{"formula": "shandite-type Ni3Pb2Se2", "sg": "R-3m, no. 166", "xc": "r2SCAN+rVV10", "remark": "the magnetic order is undecided", "net magnetic moment μ [Bohr magnetons per atom]": 0.05}
{"formula": "CdSiP2", "sg": "I-42d", "case": "start: r²SCAN", "xc": "GW (G0W0 from r2SCAN)", "calculated bandgap [eV]": 2.17, "measured": "band gap 2.2 eV"}
{"formula": "tetragonal RbScTe4", "sg": "P4/nbm, no. 125", "xc": "r2SCAN+rVV10", "total (electronic + ionic) dielectric constant": 14.6}
{"formula": "LuAlO3", "sg": "Pnma", "case": "gap: G0W0, wavelength: 589, thickness: 500", "xc": "DFT (r2SCAN)", "calculated Kane energy at the minimum direct band gap [eV]": 2.53}
{"formula": "InW3", "sg": "Fm-3m", "xc": "PET-MAD-S 1.6 (machine-learned potential)", "Hill-averaged shear modulus G_H [GPa]": 50.89, "E_Hill [GPa]": 142.8, "maximum zone-centre vibrational frequency of the computational cell [1/cm]": 195.7, "Voigt-Reuss-Hill Poisson ratio ν_VRH": 0.403}
{"formula": "Na2Tl5In", "sg": "I4/mmm", "xc": "DFT (r2SCAN)", "net magnetic moment μ [Bohr magnetons per atom]": 0.00}
{"formula": "monoclinic Mg2SbSeI5", "sg": "Cm, no. 8", "xc": "hybrid DFT (HSE06)", "calculated smallest direct gap [eV]": 2.28}
{"formula": "monoclinic Cu2S", "sg": "C2/c, no. 15", "xc": "DFT (r2SCAN)", "volume [A^3/atom]": 16.2, "measured": "Cu2S (P43212): volume 15.02 Å³/atom (diffraction)"}
{"formula": "alpha-Cu2V2O7", "xc": "DFT (r2SCAN)", "density [g/cm3]": 4.03, "energy above the convex hull of competing phases [meV atom⁻¹]": 8, "cohesive energy per atom [eV atom⁻¹]": 5.25, "measured": "density 3.969 g/cm³ (α, single crystal, measured density)"}
{"formula": "Rb2BaO2", "sg": "I-42d", "case": "element: Ba", "xc": "PET-OMAD, harmonic, on a structure that the potential relaxed and DFT didn't", "lowest zone-center optical phonon frequency (MLIP, imaginary shown as negative) [1/cm]": 17, "maximum phonon frequency at Γ from a machine-learned interatomic potential (no NAC) [1/cm]": 377, "lowest vibrational wavenumber among modes that double the unit cell (machine-learned force field, negative when imaginary) [1/cm]": -17, "largest imaginary phonon frequency from a machine-learning potential (given as negative, 0 if none) [1/cm]": -17, "highest phonon frequency from a machine-learned interatomic potential [1/cm]": 389}
{"formula": "Cu2TiF7", "sg": "P21", "xc": "r2SCAN+U", "E_form [eV atom⁻¹]": -2.57}
{"formula": "monoclinic Li2AlTeI3", "sg": "Cm, no. 8", "xc": "r2SCAN+rVV10", "calculated smallest direct gap [eV]": 2.63}
{"formula": "monoclinic NbMoSeS2", "sg": "P21/m, no. 11", "xc": "DFT (r2SCAN)", "density [g/cm3]": 5.98, "energy above the convex hull of competing phases [meV atom⁻¹]": 56, "cohesive energy per atom [eV atom⁻¹]": 5.09, "N(E_F) [per eV per atom]": 0.38}
{"formula": "Ba3TeO6", "sg": "P21/c", "xc": "DFT (r2SCAN)", "volume [A^3/atom]": 16.5}
{"formula": "monoclinic SrCrMoS4", "sg": "Pm, no. 6", "xc": "r2SCAN+rVV10", "average electron effective mass [m₀]": 2.65}
{"formula": "LaThPt2Si2", "sg": "P-6m2", "xc": "DFT-PBEsol", "volume [A^3/atom]": 21.3}